First-principles data

r²SCAN gives Sn3Au8Sr2Ba (space group C2/m, #12) a plasma energy ħω_p of 3.80 eV, an RMS Fermi velocity of 5.82 ×10⁵ m/s, an interconnect figure of merit ρλ of 21.0 ×10⁻¹⁶ Ω m², a minimum unscreened plasma frequency of 3.11 eV, a Drude plasma energy (maximum over directions) of 4.43 eV and a ρ × λ (best axis) of 15.6 ×10⁻¹⁶ Ω m². r²SCAN predicts that Sn3Ga4Au4 (space group Immm, #71) has a plasma energy ħω_p of 6.52 eV, an RMS Fermi velocity of 9.54 ×10⁵ m/s, an interconnect figure of merit ρλ of 11.6 ×10⁻¹⁶ Ω m², a minimum unscreened plasma frequency of 5.41 eV, a Drude plasma energy (maximum over directions) of 7.55 eV and a ρ × λ (best axis) of 9.01 ×10⁻¹⁶ Ω m². r²SCAN gives AlTa2C (space group R3m, #160) a plasma energy ħω_p of 5.07 eV, an RMS Fermi velocity of 6.74 ×10⁵ m/s, an interconnect figure of merit ρλ of 13.9 ×10⁻¹⁶ Ω m², a minimum unscreened plasma frequency of 2.38 eV, a Drude plasma energy (maximum over directions) of 5.98 eV and a ρ × λ (best axis) of 10.2 ×10⁻¹⁶ Ω m². r²SCAN predicts that RhWTaTi (space group F-43m, #216) has a plasma energy ħω_p of 3.18 eV, an RMS Fermi velocity of 4.47 ×10⁵ m/s and an interconnect figure of merit ρλ of 23.3 ×10⁻¹⁶ Ω m². r²SCAN predicts that V5Si3 (space group I4/mcm) has a plasma energy ħω_p of 2.00 eV, an RMS Fermi velocity of 1.93 ×10⁵ m/s, an interconnect figure of merit ρλ of 26.6 ×10⁻¹⁶ Ω m², a minimum unscreened plasma frequency of 1.91 eV, a Drude plasma energy (maximum over directions) of 2.17 eV and a ρ × λ (best axis) of 26.6 ×10⁻¹⁶ Ω m². As measured, it has a plasma energy of 2.9 eV (Drude fit to optical constants). r²SCAN gives CuSc4C2Sb (space group P-6m2, #187) a plasma energy ħω_p of 4.03 eV, an RMS Fermi velocity of 5.59 ×10⁵ m/s, an interconnect figure of merit ρλ of 19.6 ×10⁻¹⁶ Ω m², a minimum unscreened plasma frequency of 1.05 eV, a Drude plasma energy (maximum over directions) of 4.88 eV and a ρ × λ (best axis) of 13.6 ×10⁻¹⁶ Ω m². r²SCAN gives NiSrGe (space group P2_13, #198) a plasma energy ħω_p of 2.45 eV, an RMS Fermi velocity of 4.86 ×10⁵ m/s and an interconnect figure of merit ρλ of 40.2 ×10⁻¹⁶ Ω m². r²SCAN predicts that Bi2Ni2La (space group P4/nmm, #129) has a plasma energy ħω_p of 3.53 eV, an RMS Fermi velocity of 4.94 ×10⁵ m/s, an interconnect figure of merit ρλ of 20.7 ×10⁻¹⁶ Ω m², a minimum unscreened plasma frequency of 2.87 eV, a Drude plasma energy (maximum over directions) of 3.82 eV and a ρ × λ (best axis) of 17.6 ×10⁻¹⁶ Ω m². r²SCAN+U predicts that RhNiZnO4 (space group Imma, #74) has a plasma energy ħω_p of 1.37 eV, an RMS Fermi velocity of 1.41 ×10⁵ m/s, an interconnect figure of merit ρλ of 40.0 ×10⁻¹⁶ Ω m², a minimum unscreened plasma frequency of 1.29 eV, a Drude plasma energy (maximum over directions) of 1.50 eV and a ρ × λ (best axis) of 37.2 ×10⁻¹⁶ Ω m². r²SCAN gives Pd4TiZr2As4 (space group Pm, #6) a plasma energy ħω_p of 1.08 eV, an RMS Fermi velocity of 2.34 ×10⁵ m/s, an interconnect figure of merit ρλ of 109 ×10⁻¹⁶ Ω m², a minimum unscreened plasma frequency of 0.86 eV, a Drude plasma energy (maximum over directions) of 1.28 eV and a ρ × λ (best axis) of 83.3 ×10⁻¹⁶ Ω m². r²SCAN gives Sr2Pt4Sn3Ge (space group P-4m2) a plasma energy ħω_p of 4.65 eV, an RMS Fermi velocity of 6.60 ×10⁵ m/s, an interconnect figure of merit ρλ of 15.5 ×10⁻¹⁶ Ω m², a minimum unscreened plasma frequency of 2.54 eV, a Drude plasma energy (maximum over directions) of 5.40 eV and a ρ × λ (best axis) of 11.3 ×10⁻¹⁶ Ω m². r²SCAN predicts that In5PtPdCa (space group Imm2, #44) has a plasma energy ħω_p of 4.77 eV, an RMS Fermi velocity of 8.31 ×10⁵ m/s, an interconnect figure of merit ρλ of 18.9 ×10⁻¹⁶ Ω m², a minimum unscreened plasma frequency of 4.44 eV, a Drude plasma energy (maximum over directions) of 5.27 eV and a ρ × λ (best axis) of 15.5 ×10⁻¹⁶ Ω m². r²SCAN predicts that Y8C3Se4S (space group R-3m, #166) has a plasma energy ħω_p of 3.39 eV, an RMS Fermi velocity of 6.42 ×10⁵ m/s, an interconnect figure of merit ρλ of 28.2 ×10⁻¹⁶ Ω m², a minimum unscreened plasma frequency of 3.13 eV, a Drude plasma energy (maximum over directions) of 3.51 eV and a ρ × λ (best axis) of 26.8 ×10⁻¹⁶ Ω m². r²SCAN+rVV10 gives PdKSb2 (space group R3m, #160) a plasma energy ħω_p of 3.51 eV, an RMS Fermi velocity of 7.04 ×10⁵ m/s, an interconnect figure of merit ρλ of 28.5 ×10⁻¹⁶ Ω m², a minimum unscreened plasma frequency of 1.16 eV, a Drude plasma energy (maximum over directions) of 4.22 eV and a ρ × λ (best axis) of 19.8 ×10⁻¹⁶ Ω m². r²SCAN gives Ga3Co (space group Pnma, #62) a plasma energy ħω_p of 3.48 eV, an RMS Fermi velocity of 3.96 ×10⁵ m/s, an interconnect figure of merit ρλ of 18.0 ×10⁻¹⁶ Ω m², a minimum unscreened plasma frequency of 3.29 eV, a Drude plasma energy (maximum over directions) of 3.73 eV and a ρ × λ (best axis) of 16.3 ×10⁻¹⁶ Ω m². r²SCAN gives Au2La6CN (space group P2_1/c, #14) a plasma energy ħω_p of 2.58 eV, an RMS Fermi velocity of 2.95 ×10⁵ m/s, an interconnect figure of merit ρλ of 23.3 ×10⁻¹⁶ Ω m², a minimum unscreened plasma frequency of 2.28 eV, a Drude plasma energy (maximum over directions) of 2.92 eV and a ρ × λ (best axis) of 19.3 ×10⁻¹⁶ Ω m².